First-principles data

According to DFT (r2SCAN), cubic GaZnMgLi (space group F-43m, cubic) has a formation energy of -0.18 eV atom⁻¹.
At the DFT (PBEsol) level, triclinic CsAuI4O12 (space group P1, triclinic) shows a formation energy of -0.50 eV atom⁻¹.
At the DFT (r2SCAN) level, orthorhombic TiBaOF4 (space group Pbcm, orthorhombic) shows a formation energy of -3.91 eV atom⁻¹.
According to DFT (r2SCAN), LaTiO3F (space group Cmc21) has a formation energy of -3.74 eV atom⁻¹.
At the DFT (r2SCAN) level, WAlB (space group Cmcm) shows a formation energy of -0.33 eV atom⁻¹.
At the DFT (PBEsol) level, trigonal Ti2ZrC3 (space group P-3m1, trigonal) shows a formation energy of -0.87 eV atom⁻¹.
According to r²SCAN+rVV10, rhombohedral phosphorus pentoxide (P2O5) (space group R-3m, rhombohedral) has a formation energy of -2.11 eV atom⁻¹. Measurements on P4O10 (hexagonal, R3c) find a formation enthalpy of -2984 kJ/mol (298 K).
According to DFT (r2SCAN), RePoS (space group F-43m) has a formation energy of -0.33 eV atom⁻¹.
According to r²SCAN+rVV10, orthorhombic NbK3Te3Se (space group Pnma, orthorhombic) has a formation energy of -1.06 eV atom⁻¹.
According to r²SCANh, Ca2BN2Cl (space group R-3m) has a formation energy of -1.76 eV atom⁻¹.
At the MACE-MPA-0 (machine-learned potential) level, trigonal Sn2NiAg (space group P-3m1, trigonal) shows a formation energy of -0.11 eV atom⁻¹.
According to DFT (r2SCAN), YOs2 (space group Fd-3m) has a formation energy of -0.28 eV atom⁻¹. In experiments on YOs2 (P63/mmc), the formation enthalpy is -74.4 kJ/mol (powder, direct synthesis calorimetry at 1473 K).
According to r²SCAN+rVV10, triclinic Re2Pb5O12 (space group P-1, triclinic) has a formation energy of -1.52 eV atom⁻¹.
At the r²SCAN+rVV10 level, InTeBr (space group P21/c) shows a formation energy of -0.69 eV atom⁻¹.
According to DFT (r2SCAN), trigonal Al2Ba3SiO8 (space group P3m1, trigonal) has a formation energy of -3.18 eV atom⁻¹.
According to r²SCAN+U, orthorhombic manganese hexafluorozirconate (MnZrF6) (space group Imma, orthorhombic) has a formation energy of -3.56 eV atom⁻¹.